According to PBEsol, Cs1 I4 Rb3 in Pm-3m has a harmonic mean of the directional hole effective masses of 1.046 m_e, a Voigt–Reuss–Hill shear modulus of 4.97 GPa, a Young's modulus E in the Hill approximation of 12.92 GPa, a Γ-point frequency of the computational cell's topmost phonon branch of 81.61 cm-1, an energy of mixing ΔE_mix (reference states: RbI and CsI, both in space group Fm-3m) of 6.577 meV/atom and an isotropic Poisson ratio (VRH) of 0.299.
At the LDA level, Be1 Hf1 Ni1 in P-6m2 shows a density of 10.58 g/cm3 and an electronic DOS g(E_F) of 0.70 per eV per atom.
According to vdW-DF2, Ag1 Pt2 Ti1 in P-6m2 has a N(E) within ~0.2 eV of E_F of 0.721 states/eV per atom and a mean Fermi speed of 4.789 10⁵ m/s.
According to PBE+D3(BJ), a sheet of ZrSnSe4 in P2/m (2 layers) has a cleavage energy E_cl of 0.4 J/m^2.
According to PBE, Ga1 Os1 Zr1 in P-62m has a B_0 of 170 GPa.
According to r2SCAN, Au2 K2 La1 Se2 in R-3m has a magnetization M of 0.0 μB per atom.
According to PBEsol, In1 K1 S2 in R-3m has a ΔH_f of -0.9 eV per atom.
At the BLYP level, ilmenite CdTiO3 in R-3 shows a calculated energy band gap of 3.1 eV. Experiment gives CdTiO3 (R-3) a band gap of 4.0 eV (film, 151.04 nm, UV-Vis transmission).
According to r2SCAN, of the electrons alone, at long wavelengths, Rb2NaTlF6 in Fm-3m has an index of refraction of 1.481 and a birefringence δ of 0.000.
At the r2SCAN level, Ac2 Mn1 O6 Tc1 in Pmna shows a largest atomic magnetic moment of 3.79 μ_B, a saturation magnetization of 0.18 T, an abs(P(E_F)) of 100 % and an energy of the lowest non-ferromagnetic order relative to the ferromagnetic state of -39 meV per magnetic atom.
At the r2SCAN level, wolframite-type NiMoO4 in P2/c shows a mean atomic volume of 10 Å³ per atom.
At the PBEsol level, H1 K1 in Fm-3m shows a mean atomic volume of 22 Å³ per atom. As measured, H1 K1 (Fm-3m) has a volume of 23.15 Å³/atom (diffraction).